DFT results

formula & space group & lab value & functional & result \\
\hline
ScPdGa & Pnma & - & DFT (r2SCAN) & shear modulus 36 GPa; Young's modulus 97 GPa \\
h-MgO & P63/mmc & MgO (Fm-3m): Young's modulus = 332 GPa (298 K, Irtran 5), Poisson's ratio = 0.173 (isotropic-solid value); MgO (periclase, Fm-3m): shear modulus = 130.8 GPa (298 K), density = 3.58 g/cm³ (298 K), bulk modulus = 160 GPa (single crystal, 298 K, adiabatic) & DFT (r2SCAN) & shear modulus 67.9 GPa; Young's modulus 175 GPa; Poisson ratio 0.29; density 3.04 g/cm³; hydrostatic bulk modulus 137 GPa; universal anisotropy index 2.2 \\
Ni$_{3}$Ge$_{2}$S$_{2}$ & R$\bar{3}$m & - & DFT (r2SCAN) & shear modulus 40.2 GPa; Young's modulus 105 GPa; Poisson ratio 0.31; density 6.30 g/cm³; hydrostatic bulk modulus 87.7 GPa; universal anisotropy index 0.83 \\
CaFe3Si2O8(OH) & P21/c & density = 4.1 g/cm³ (ilvaite, specific gravity of mineral) & r²SCAN+U & shear modulus 65.6 GPa; Young's modulus 170 GPa; Poisson ratio 0.29; density 4.03 g/cm³; hydrostatic bulk modulus 135 GPa; universal anisotropy index 0.19 \\
Sc$_{2}$Pd$_{2}$Zn$_{3}$ & C2/m & - & DFT (r2SCAN) & shear modulus 36.9 GPa; Young's modulus 99.5 GPa; Poisson ratio 0.35; density 7.07 g/cm³; hydrostatic bulk modulus 108 GPa; universal anisotropy index 0.89 \\
Mo$_{5}$Si$_{2}$As & I4/mcm & - & DFT (r2SCAN) & shear modulus 87 GPa; Young's modulus 232 GPa \\
Ag$_{6}$MoF$_{12}$ & R$\bar{3}$ & - & DFT (r2SCAN) & shear modulus 4.4 GPa; Young's modulus 12.8 GPa; Poisson ratio 0.45; density 5.42 g/cm³; hydrostatic bulk modulus 40.3 GPa; universal anisotropy index 2.4 \\
BaCd$_{2}$ & Imma & - & DFT (r2SCAN) & shear modulus 7.0 GPa; Young's modulus 19.4 GPa; Poisson ratio 0.39; density 6.29 g/cm³; hydrostatic bulk modulus 29.8 GPa; universal anisotropy index 2.2 \\
Ti3Ni4P4 & Pm & - & DFT (r2SCAN) & shear modulus 98.4 GPa; Young's modulus 249 GPa; Poisson ratio 0.27; density 5.80 g/cm³; hydrostatic bulk modulus 176 GPa; universal anisotropy index 0.11 \\
Ti$_{3}$Rh$_{2}$Zn$_{3}$ & P$\bar{6}$2m & - & DFT (r2SCAN) & shear modulus 55.0 GPa; Young's modulus 146 GPa; Poisson ratio 0.33; density 7.35 g/cm³; hydrostatic bulk modulus 141 GPa; universal anisotropy index 0.04 \\
NdCu2Si2 & I4/mmm & - & DFT (r2SCAN) & shear modulus 80.0 GPa; Young's modulus 196 GPa; Poisson ratio 0.23; density 6.65 g/cm³; hydrostatic bulk modulus 120 GPa; universal anisotropy index 0.16 \\
Mn2CoPo3 & P63/mmc & - & DFT (r2SCAN) & shear modulus 19 GPa; Young's modulus 53 GPa \\
Ta$_{3}$V$_{3}$Pt$_{2}$ & R32 & - & DFT (r2SCAN) & shear modulus 110 GPa; Young's modulus 284 GPa; Poisson ratio 0.29; density 14.4 g/cm³; hydrostatic bulk modulus 224 GPa; universal anisotropy index 0.38 \\
Ni$_{2}$Rh$_{3}$Pt$_{4}$ & C2/m & - & DFT (r2SCAN) & shear modulus 105 GPa; Young's modulus 274 GPa; Poisson ratio 0.31; density 16 g/cm³; hydrostatic bulk modulus 240 GPa; universal anisotropy index 0.48 \\
Cu$_{3}$GeSe$_{2}$S$_{2}$ & C2 & - & DFT (r2SCAN) & shear modulus 29.7 GPa; Young's modulus 79.3 GPa; Poisson ratio 0.33; density 5.18 g/cm³; hydrostatic bulk modulus 78.9 GPa; universal anisotropy index 0.93 \\
Hf$_{6}$Ni$_{7}$Ga$_{16}$ & Fm$\bar{3}$m & - & DFT (r2SCAN) & shear modulus 73.2 GPa; Young's modulus 188 GPa; Poisson ratio 0.28; density 10.1 g/cm³; hydrostatic bulk modulus 144 GPa; universal anisotropy index 0.08 \\
Sc$_{6}$Ge$_{2}$SbTe$_{3}$ & C2/m & - & DFT (r2SCAN) & shear modulus 45.4 GPa; Young's modulus 112 GPa; Poisson ratio 0.24; density 5.27 g/cm³; hydrostatic bulk modulus 70.5 GPa; universal anisotropy index 0.41 \\
Ni5GaSe2 & I4/mmm & - & r²SCAN+rVV10 & shear modulus 38.3 GPa; Young's modulus 94.3 GPa; Poisson ratio 0.23; density 7.49 g/cm³; hydrostatic bulk modulus 52.4 GPa; universal anisotropy index 2.0 \\
RhIr$_{2}$Sn$_{3}$ & Amm2 & - & DFT (r2SCAN) & shear modulus 77 GPa; Young's modulus 201 GPa \\
PbSe$_{3}$ & P2$_{1}$/m & - & r²SCAN+rVV10 & shear modulus 11 GPa; Young's modulus 29 GPa \\
CoMnV4O12 & P1 & - & r²SCAN+U & shear modulus 30.3 GPa; Young's modulus 77.6 GPa; Poisson ratio 0.28; density 3.43 g/cm³; hydrostatic bulk modulus 58.1 GPa; universal anisotropy index 0.33 \\
Cu$_{3}$Te$_{2}$ & P2$_{1}$/m & - & DFT (r2SCAN) & shear modulus 15 GPa; Young's modulus 41 GPa \\
wurtzite ZnO & P63mc & shear modulus = 45 GPa (hexagonal, 293 K, polycrystal average from single-crystal data), Young's modulus = 120 GPa (303 K), Poisson's ratio = 0.356 (wurtzite, Voigt average from measured single-crystal stiffnesses), density = 5.67 g/cm³ (298 K), bulk modulus = 143.5 GPa (hexagonal, single crystal, 293 K, Reuss value from single-crystal elastic constants) & DFT (r2SCAN) & shear modulus 42.1 GPa; Young's modulus 115 GPa; Poisson ratio 0.37; density 5.72 g/cm³; hydrostatic bulk modulus 150 GPa; universal anisotropy index 0.09 \\
BaCr5Se8 & C2/m & - & DFT (r2SCAN) & shear modulus 32.4 GPa; Young's modulus 82.7 GPa; Poisson ratio 0.28; density 5.63 g/cm³; hydrostatic bulk modulus 60.8 GPa; universal anisotropy index 0.31 \\
Hf$_{3}$AsN & Cmcm & - & DFT (r2SCAN) & shear modulus 104 GPa; Young's modulus 262 GPa \\
D024 ZrPt$_{3}$ & P6$_{3}$/mmc & - & DFT (r2SCAN) & shear modulus 108 GPa; Young's modulus 283 GPa \\
VTe$_{4}$O$_{12}$ & P1 & - & DFT (r2SCAN) & shear modulus 41.4 GPa; Young's modulus 101 GPa; Poisson ratio 0.21; density 5.43 g/cm³; hydrostatic bulk modulus 56.8 GPa; universal anisotropy index 1.3 \\
antiperovskite Sr3SbN & Pm-3m & - & r²SCAN+rVV10 & shear modulus 43 GPa; Young's modulus 101 GPa \\
Ti$_{3}$CAsN & P$\bar{3}$m1 & - & DFT (r2SCAN) & shear modulus 136 GPa; Young's modulus 335 GPa; Poisson ratio 0.23; density 5.68 g/cm³; hydrostatic bulk modulus 210 GPa; universal anisotropy index 0.15 \\
RuIr3 & I4/mmm & Ir0.75Ru0.25 (alloy, Fm-3m): bulk modulus = 332 GPa (X-ray diffraction in a diamond anvil cell) & DFT (r2SCAN) & shear modulus 247 GPa; Young's modulus 606 GPa; Poisson ratio 0.23; density 20.1 g/cm³; hydrostatic bulk modulus 370 GPa; universal anisotropy index 0.20 \\
BeHPO4·H2O & P1 & - & r²SCAN+rVV10 & shear modulus 21 GPa; Young's modulus 50 GPa \\
PdAg$_{2}$Zn$_{9}$ & P$\bar{1}$ & - & DFT (r2SCAN) & shear modulus 40.9 GPa; Young's modulus 109 GPa; Poisson ratio 0.33; density 8.68 g/cm³; hydrostatic bulk modulus 109 GPa; universal anisotropy index 0.32 \\